Computed values

Crystal	Space group	Case	Theory	Remark	Result	experimental value
Tl3Ce2VSe6	C2/m	-	r2SCAN+rVV10	-	average Tl Bader charge 0.55 e; average Ce Bader charge 1.80 e; average V Bader charge 1.34 e; average Se Bader charge -1.10 e	-
Te2Se	P63mc	-	the study of doping limits (r2SCAN+rVV10, against HSE06's band edges)	-	p-type dopability limit above the valence band edge 0.13 eV	-
GeSiS4	I-4	holes	HSE06+SOC	-	(S²σ/τ)_max at T = 300 K 28 ×10¹⁰ W/(m K² s); (S²σ/τ)_max at T = 600 K 48 ×10¹⁰ W/(m K² s); (S²σ/τ)_max at T = 900 K 52 ×10¹⁰ W/(m K² s)	-
ZnSiO3(110) (C2/c) deposited on CsICl2(01-12) (R-3m)	-	-	r2SCAN+rVV10	-	work per unit area to separate the interface into two free surfaces 0.464 J/m²; shortest film–substrate distance 2.38 Å; interfacial dipole shift 1.22 eV	-
In5As3SO2	Pmm2	-	r2SCAN meta-GGA	-	average volume per atom 26.3 A^3/atom	-
wurtzite gallium antimonide	P63mc	Sb-on-Ga antisite defect	r2SCAN+rVV10 with HSE06 band edges	further charges may be stable	(2+/+) CTL above the VBM 0.10 eV; (2+/+) CTL below the CBM 0.64 eV; (+/0) CTL above the VBM 0.34 eV; (+/0) CTL below the CBM 0.40 eV	-
Mn5Ga6 (001)	Immm	17.7 Å film	r2SCAN meta-GGA	-	surface energy σ 1.10 J/m²	-
YGa4ScN6	P3m1	-	WC	-	average volume per atom 13.1 A^3/atom	-
Hf2MoAg	P4/mmm	-	r2SCAN meta-GGA	-	shear modulus 47.3 GPa; elastic modulus 127 GPa; Poisson's ratio σ 0.34; ρ 12.3 g/cc; bulk modulus under hydrostatic loading 133 GPa; universal anisotropy index (5G_V/GR + KV/KR − 6) 0.15	-
CoSn2	C2/m	-	r2SCAN meta-GGA	-	DOS at the Fermi level 0.60 per eV per atom	-
C12H16N2OS	P-1	-	r2SCAN+rVV10 shifted to the HSE06 gap	-	direct-transition absorption onset at α = 1 × 10⁴ cm⁻¹ 4.49 eV; calculated absorption onset relative to the band gap 0.31 eV; direct-transition absorption onset at α = 10 × 10⁴ cm⁻¹ 4.64 eV; absorption coefficient at 589 nm from direct transitions 0.00 per μm; theoretical maximum power conversion efficiency of a 0.5 μm thick solar cell from direct absorption 0.0 %	-
La3O4Te	P4/mmm	-	r2SCAN meta-GGA	-	Te 5s PDOS per atom integrated over occupied states 1.8; Te 5s-band center vs. EF (occupied states) -9.89 eV; Te 5p PDOS per atom integrated over occupied states 4.4; Te 5p-band center vs. EF (occupied states) -1.21 eV	-
AgZnInSe3	Cm	Sn on In's site	r2SCAN+rVV10 with HSE06 band edges	-	(+/0) CTL above the VBM 0.94 eV; (+/0) CTL below the CBM 0.01 eV	-
Sr2Pt3	Immm	-	r2SCAN meta-GGA	-	λ_dip (reflectance) 510 nm; reflectivity at the bottom of the spectral dip 39 %	-
ErMg(110) (Pm-3m) deposited on GeSb2Te4(0001) (R-3m)	-	-	r2SCAN+rVV10	-	shortest film–substrate distance 2.67 Å	-
AgCuRe2O8	C2/m	-	r2SCAN+rVV10	-	O 2p PDOS per atom integrated over occupied states 4.7; mean energy of the filled oxygen 2p states measured from the valence band edge -5.35 eV	-
ThFe4As12	Im-3	Fe-57 Mossbauer data	r2SCAN meta-GGA	-	iron isomer shift referenced to α-Fe foil 0.22 mm/s; quadrupolar splitting for Fe 0.33 mm/s; EFG tensor eigenvalue Vzz for Fe 1.99 ×10²¹ V/m²; Fe-site field-gradient asymmetry parameter 0.00	-
Zn2OSe (102)	I-42d	outermost layer Zn, subsurface Zn2O2Se2	r2SCAN meta-GGA	-	Δz of surface Zn (positive away from the slab center) -0.43 Å	-
MnRh3Al2	P-3m1	-	r2SCAN meta-GGA	-	DOS at the Fermi level 0.21 per eV per atom	-
scheelite zirconium germanate	-	-	the RPA on the bulk modulus (on r2SCAN's orbitals)	-	bulk modulus K calculated within the RPA 236 GPa	bulk modulus 238 GPa
TbMgInCl6	P-31c	-	r2SCAN+rVV10 shifted to the HSE06 gap	4f levels left out	direct-transition absorption onset at α = 1 × 10⁴ cm⁻¹ 4.64 eV; calculated absorption onset relative to the band gap 0.17 eV; direct-transition absorption onset at α = 10 × 10⁴ cm⁻¹ 4.77 eV; absorption coefficient at 589 nm from direct transitions 0.00 per μm; theoretical maximum power conversion efficiency of a 0.5 μm thick solar cell from direct absorption 0.0 %	-
SrPS4 (001)	P-1	14.9 Å film	HSE12	-	surface IP 7.03 eV	-
ScHfN2	R-3m	-	r2SCAN meta-GGA	-	Sc-3d N(EF) per eV per Sc atom 0.33; Hf-5d N(EF) per eV per Hf atom 0.38; N-2p N(EF) per eV per N atom 0.076	-
Y2Pt9Cu	P4/mmm	-	r2SCAN meta-GGA	-	plasma frequency ωp 4.10 eV; Fermi-surface rms average of vF 3.46 ×10⁵ m/s; ρ0 × λ 11.7 ×10⁻¹⁶ Ω m²; minimum plasma frequency 2.68 eV; max. plasma freq. 4.65 eV; ρλ product along the best axis 9.52 ×10⁻¹⁶ Ω m²	-
ZnIn2Se4(100) (I-4)/SiO2(001) (P41212)	-	-	r2SCAN+rVV10 with HSE06 band edges	-	valence band lineup (film measured from the substrate) 2.38 eV; conduction band lineup (film measured from the substrate) -3.36 eV	-
RuPd3Pt4	I4/mmm	-	r2SCAN meta-GGA	-	size of the spin moment per ruthenium atom with spin-orbit interaction included 1.68 μ_B	-
RbAgPbCl6	P312	-	r2SCAN+rVV10	-	average volume per atom 31.6 A^3/atom	-
Sc2V2C3	C2/m	-	r2SCAN meta-GGA	-	EFG tensor eigenvalue Vzz for Sc 2.04 ×10²¹ V/m²; Sc-site field-gradient asymmetry parameter 0.16; magnitude of the Sc quadrupole coupling constant 10.9 MHz; highest Sc NQR frequency 2.32 MHz; EFG tensor eigenvalue Vzz for V -8.07 ×10²¹ V/m²; V-site field-gradient asymmetry parameter 0.55	-
matlockite-type SrClF	P4/nmm	-	HSE06 hybrid DFT	-	high-frequency dielectric constant ε∞ 2.72; index of refraction 1.65; birefringence 0.019; sub-bandgap reflectance 0.060; clamped-ion polarisability 5.15 Å³ per formula unit	electronic permittivity 2.645 (along c), refractive index 1.651 (tetragonal, at 589 nm, in the basal plane)
Zn2SnSiAs4	I-4	at 600 K	r2SCAN meta-GGA	-	frequency at 50% cumulative lattice thermal conductivity 44 cm^-1; frequency at 90% cumulative lattice thermal conductivity 95 cm^-1	-
Sc2IrCrO8	Cmmm	Cl substituting for O (next to 1 Cr and 2 Sc), 12.5% Cl	rSCAN	-	electronic DOS in a window of about ±0.4 eV centered on the Fermi energy 0.319 states/eV per atom; spin polarisation in the vicinity of the Fermi level 35.63 %; total magnetization of the cell 4.024 μ_B; largest atomic spin magnetic moment 2.319 μ_B	-
BaAu6Ge3	R3	-	r2SCAN meta-GGA	-	absorptive part ε2 of the interband dielectric function averaged from 800 to 2500 nm 38	-